Computed values

HSE predicts that NiK3S3 [C2/m] has a Heyd–Scuseria–Ernzerhof (HSE06) energy gap E_g of 1.73 eV. HSE predicts that double perovskite IrFeSr2O6 [C2/m] has a Heyd–Scuseria–Ernzerhof (HSE06) energy gap E_g of 0.00 eV. HSE gives Rb3NO2Br2 [P1] a Heyd–Scuseria–Ernzerhof (HSE06) energy gap E_g of 4.59 eV. Experiment gives BaTeO3 (P21/m) a band gap of 3.7 eV (powder, diffuse reflectance). HSE predicts that BaTeO3 (barium tellurite) [P-1] has a Heyd–Scuseria–Ernzerhof (HSE06) energy gap E_g of 3.79 eV. HSE gives Li4ZnIrO6 [C2] a Heyd–Scuseria–Ernzerhof (HSE06) energy gap E_g of 1.77 eV.